Crystal	Symmetry	Case	observed	Functional	Remark	Result
SrMnF5	C2/c	-	-	r2SCAN+U	-	atomic volume 16.1 A^3/atom
Co2Ir	Cm	-	-	r2SCAN meta-GGA	-	elastic tensor component C46 8.9 GPa
SrGa0.4Al3.6O7	C2/c	randomly substituted solid solution	-	HSE06 hybrid DFT	-	calculated VBM–CBM gap 5.40 eV
Ti4VGa3	I4/mmm	-	-	r2SCAN meta-GGA	-	heat of formation -0.43 eV per atom
bismuth(III) oxide	P-421c	O diffusion via vacancies, ion charge: -2, path: the easiest	-	r2SCAN on a learned potential's paths	-	migration energy 0.70 eV
C4H6CuN8	P21/c	-	-	r2SCAN+rVV10	-	mean local plus induced spin moment per Cu atom 1 Bohr magnetons
VPd5Pt6	Immm	-	-	r2SCAN + SOC	-	m_orb(V) for M ∥ a 0.064 Bohr magnetons
SmGa2	P6/mmm	-	-	r2SCAN meta-GGA	-	average interband contribution to Im(ε) in the 800–2500 nm range 11
TaRuRhGa	I-4m2	(100) surface, 6.2 Å film	-	HISS	doubtful: it includes the strain energy of another functional's geometry	surface energy per unit area 2.92 J m⁻²
FeCo3Ga4	P4/mmm	-	-	r2SCAN meta-GGA	-	total magnetic moment per atom 0.01 Bohr magnetons per atom
Mg2Zn5S7	R3m	-	-	DFT (PBEsol)	without LO-TO splitting	highest-frequency Γ mode without LO–TO splitting 406 1/cm
antimony	Im-3m	at 4 GPa	Sb (amorphous) at ambient pressure: band gap 0.1 eV	HSE06 hybrid DFT	-	calculated VBM–CBM gap 0.00 eV
amorphous Ge44Sb19Se37	-	-	-	r2SCAN+rVV10	a learned potential made the glass	harmonic vibrational heat capacity per unit mass at 100 K 0.211 J/(g K); harmonic vibrational heat capacity per unit mass at 150 K 0.250 J/(g K); harmonic vibrational heat capacity per unit mass at 200 K 0.268 J/(g K); harmonic vibrational heat capacity per unit mass at 250 K 0.277 J/(g K); harmonic vibrational heat capacity per unit mass at 300 K 0.283 J/(g K); harmonic vibrational heat capacity per unit mass at 400 K 0.288 J/(g K)
tetraindium triselenide	Pnnm	Se vacancy, site 4g at 0.34 0.42 0, in the growth that favours it most	-	r2SCAN+rVV10 with HSE06 band edges	further charges may be stable	formation energy (charge +2, Fermi level at VBM) 0.92 eV; formation energy (charge 0, Fermi level at VBM) 0.92 eV; formation energy (charge -1, Fermi level at VBM) 1.83 eV; formation energy (charge -2, Fermi level at VBM) 2.74 eV
C10H7ClN4	P-1	-	volume 10.65 Å³/atom (293 K, diffraction)	r2SCAN+rVV10	-	atomic volume 10.5 A^3/atom
V6SnSb	Pm-3	-	-	r2SCAN meta-GGA	-	heat of formation -0.20 eV per atom
Cu (001) on TiO2 (110) (brookite type)	-	-	-	r2SCAN+rVV10	this method failed a lab check: a work of adhesion's change between two substrates	work of interfacial separation per unit area 0.910 J m⁻²; min(W_sep, 2γ_metal) 0.914 J m⁻²; contact angle (CA) 123 degrees
Ba6Sr16Ca7	I4/mmm	-	-	r2SCAN meta-GGA	-	total magnetic moment per atom 0.00 Bohr magnetons per atom
Ba2MnN3	Cmce	-	-	r2SCAN meta-GGA	-	ΔE_hull 0.0 meV/atom; cohesion energy 4.46 eV per atom; calculated density 5.78 g/cm^3
beryl (Be3Al2Si6O18)	-	(10-12) surface	-	r2SCAN meta-GGA	-	surface energy per unit area 1.48 J m⁻²
Ag7ScF12	R-3	-	-	r2SCAN meta-GGA	-	elastic tensor component C15 -0.8 GPa
Nd3RuO7	Amm2	-	-	r2SCAN meta-GGA	-	elastic tensor component C11 257 GPa; elastic tensor component C12 125 GPa; elastic tensor component C13 65.7 GPa; elastic tensor component C22 282 GPa; elastic tensor component C23 103 GPa; elastic tensor component C33 104 GPa
Zr3AlN (001)/hexagonal GaN (11-20)	-	-	-	r2SCAN+rVV10	-	smallest cross-interface atomic separation 2.12 Å; interfacial dipole shift -0.602 eV
NaCaCeCl6	P-31c	-	-	r2SCAN+U	-	ΔE_hull 38 meV/atom; calculated density 2.62 g/cm^3